The atomic electron affinity of barium (Ba) is 14 kJ/mol. Lanthanum (La)'s atomic electron affinity is 54 kJ/mol.